DFT results

crystal; space group; case; method; remark; result; observed
Sr2YSbO6; R-3, #148; -; r²SCAN; -; distance to the next valence band 0.12 eV; -
Al(100) [Fm-3m]/K2PtS2(011) [Immm] stack, lattice match 2; -; -; r2SCAN+rVV10; this method failed a lab check: work of separation; work of separation 0.436 J/m²; -
CoCuAl; P4/nmm, #129; -; SevenNet-0 (machine-learned potential); -; "elastic constant C44 62.96 GPa; Poisson's ratio (Hill average) 0.366"; -
ZnIn2VO6; P1, #1; -; r2SCAN+U; -; "mean Bader charge (Zn) 1.34 e; mean Bader charge (In) 1.98 e; mean Bader charge (V) 2.20 e; mean Bader charge (O) -1.25 e"; -
Zr6PtP2; P-62m, #189; -; r²SCAN; -; "elastic constant (C11) 232 GPa; elastic constant (C12) 98.4 GPa; elastic constant (C13) 95.3 GPa; elastic constant (C33) 213 GPa; elastic constant (C44) 84.2 GPa"; -
Ti2AlN(0001) [P63/mmc]/La2SiO5(010) [P21/c] interface; -; -; r2SCAN+rVV10 with HSE06 band edges; this method failed a lab check: a barrier's change between two metals on one substrate; "electron barrier 1.70 eV; hole barrier 4.54 eV"; -
Ta2CN; P-6m2; O substituting for N (site 2 of 2), 25% O; r2SCAN-L; -; density of states within about 0.4 eV of the Fermi level 0.404 states/eV per atom; -
Ba4AsS2 (001); Cmcm, #63; -; r²SCAN; -; surface energy 0.39 J/m2; -
Hf3Pt4Ge4; Immm, #71; -; PET-OMat-S (machine-learned potential); without LO-TO splitting; top optical phonon 285 cm-1; -
Mn2Co3Al; Cmmm; -; r²SCAN; -; energy of formation -0.27 eV/atom; -
Ag3InF8; P1, #1; -; r²SCAN; -; "electrons per atom (filled shells, Ag 4d) 9.5; band centre from the valence band top (filled shells, Ag 4d) -2.05 eV; electrons per atom (filled shells, In 5s) 0.4; band centre from the valence band top (filled shells, In 5s) -5.89 eV; electrons per atom (filled shells, In 5p) 0.5; band centre from the valence band top (filled shells, In 5p) -4.32 eV"; -
Au2AlBi; R-3m, #166; -; r²SCAN; -; "elastic constant (C11) 144 GPa; elastic constant (C12) 71.7 GPa; elastic constant (C13) 79.2 GPa; elastic constant (C33) 102 GPa; elastic constant (C44) 33.2 GPa; elastic constant (C14) 16.0 GPa"; -
BaMg5As4; P-3m1, #164; oxygen substitutional on arsenic, Wyckoff 2d, x = 1/3, y = 2/3, z = 0.39, chemical potentials most favourable to this defect; r2SCAN with HSE06 band edges; -; formation energy with Fermi level in mid gap 1.34 eV; -
Fr2SnTe2Se; C2/m, #12; -; r2SCAN+rVV10; -; "mean Bader charge (Fr) 0.79 e; mean Bader charge (Sn) 0.99 e; mean Bader charge (Te) -0.84 e; mean Bader charge (Se) -0.90 e"; -
FeF2; Pbcn, #60; -; r2SCAN+U; -; volume 12.2 Å³/atom; FeF2 (P42/mnm): volume 12.16 Å³/atom (diffraction)
P4/mmm BaNb7O9(001) on P63/mmc Ti2AlN(0001); -; -; r2SCAN+rVV10; -; "work of separation 2.48 J/m²; shortest distance across 2.02 Å; contact potential -1.64 eV"; -
La3PdPt3; Imm2, #44; -; r²SCAN; -; "absorption of a small sphere in water (400 to 700 nm) 12 μm²/μm³; absorption of a small sphere in water (700 to 1350 nm) 7.8 μm²/μm³"; -
BaLaB12; P4/mmm, #123; -; r²SCAN; -; "nearest neighbours (B–B) 1.67 Å; nearest neighbours (La–B) 3.07 Å; nearest neighbours (Ba–B) 3.10 Å"; -
Sr2HgSbP; Cmc21; -; r2SCAN + SOC; -; "valence spin splitting 16 meV; valence spin splitting coefficient α 0.57 eV Å; conduction spin splitting 21 meV; conduction spin splitting coefficient α 0.75 eV Å"; -
BiScSe3; R3m, #160; -; r2SCAN and r2SCAN+rVV10; -; "electronic permittivity 10.5; ionic permittivity 18.2; refractive index 3.24; birefringence 0.562; reflectance below the gap 0.279; electronic polarisability 24.0 Å³ per formula unit"; -
perovskite NaMgH3; -; mobile electrons; r2SCAN + SOC; -; "Seebeck coefficient at 300 K (doping 1e+18 per cm³) -435 μV/K; Seebeck coefficient at 300 K (doping 1e+19 per cm³) -250 μV/K; Seebeck coefficient at 300 K (doping 1e+20 per cm³) -114 μV/K; Seebeck coefficient at 300 K (doping 1e+21 per cm³) -60 μV/K"; -
Hf2Ti2BiSb; I4mm, #107; -; PET-MAD-S 1.6 (machine-learned potential); -; energy of formation -0.36 eV/atom; -
BaMg2Ga2N4; Cm, #8; -; r²SCAN; -; elastic constant (C46) -2.5 GPa; -
GaPSe3S; P1, #1; -; r2SCAN+rVV10 and r2SCAN; signs depend on the cell's orientation; "piezoelectric stress coefficient (e21) 0.03 C/m²; piezoelectric stress coefficient (e22) -0.02 C/m²; piezoelectric stress coefficient (e23) 0.01 C/m²; piezoelectric stress coefficient (e24) 0.01 C/m²; piezoelectric stress coefficient (e25) -0.08 C/m²; piezoelectric stress coefficient (e26) 0.00 C/m²"; -